Computed values

Task: estimate the r²SCAN+rVV10 result for rhombohedral boron nitride.
Answer: wavenumber of the lowest-lying optical phonon at the Brillouin zone centre (negative if imaginary) 761.8 1/cm, average κL at room temperature 241.2 W m-1 K-1, lattice thermal conductivity perpendicular to the c axis at room temperature 357.8 W m-1 K-1 and average κL at room temperature (isotopically pure) 304.8 W m-1 K-1
When BN (P63/mmc) is measured, the thermal conductivity is 420 W/(m K) (in the basal plane, 295 K, time-domain thermoreflectance). When BN (zincblende, F-43m) is measured, the thermal conductivity is 7.6 W/(cm K) (298 K).

Task: estimate the PBEsol result for CaAg4P2 (space group No. 65) (at 10 GPa).
Answer: wavenumber of the lowest-lying optical phonon at the Brillouin zone centre (negative if imaginary) 87.80 1/cm

Q: What does vdW-DF-cx give for FeCo2Zn (space group No. 225)?
A: The wavenumber of the lowest-lying optical phonon at the Brillouin zone centre (negative if imaginary) is 218.5 1/cm.

Q: What does HSE06 give for CdZnTe2 (space group No. 25) (biaxially strained by +2% in the (001) plane)?
A: The wavenumber of the lowest-lying optical phonon at the Brillouin zone centre (negative if imaginary) is 30.40 1/cm.

Task: estimate the optB86b-vdW result for TaPt2 (space group No. 139).
Answer: wavenumber of the lowest-lying optical phonon at the Brillouin zone centre (negative if imaginary) 109.7 1/cm

Q: What does PET-OMat-S (machine-learned potential) give for Ta2V2WFe (space group No. 99)?
A: The wavenumber of the lowest-lying optical phonon at the Brillouin zone centre (negative if imaginary) is 65.49 1/cm.

Task: estimate the CHGNet 0.3.0 (machine-learned potential) result for Y2ZnIn (space group Fm-3m) (+1.5% biaxial strain in the (110) plane, other dimensions held).
Answer: wavenumber of the lowest-lying optical phonon at the Brillouin zone centre (negative if imaginary) 44.80 1/cm

Q: What does r²SCAN give for Ta2RuNiSn2 (space group No. 122)?
A: The wavenumber of the lowest-lying optical phonon at the Brillouin zone centre (negative if imaginary) is 83.86 1/cm.

Task: estimate the r²SCAN result for Ca8SnGeP2 (space group I4/mmm) (at 1 GPa).
Answer: wavenumber of the lowest-lying optical phonon at the Brillouin zone centre (negative if imaginary) 78.71 1/cm

Q: What does PBEsol give for Sc2OSeF2 (space group No. 166) (with the lattice vectors of Lu2OSeF2)?
A: The wavenumber of the lowest-lying optical phonon at the Brillouin zone centre (negative if imaginary) is 57.03 1/cm, the average electronic part of the relative permittivity is 6.720 and the orientationally averaged refractive index in the long-wavelength limit is 2.592.

Task: estimate the SevenNet-0 (machine-learned potential) result for BaZn2AlSn (space group No. 107) (remark: doubtful: it relaxed to a cell whose proportions differ from the given one's by over 8%).
Answer: wavenumber of the lowest-lying optical phonon at the Brillouin zone centre (negative if imaginary) 41.34 1/cm

Task: estimate the HSE06 result for BaPdZn2Sn (space group No. 44) (at 2 GPa).
Answer: wavenumber of the lowest-lying optical phonon at the Brillouin zone centre (negative if imaginary) -37.74 1/cm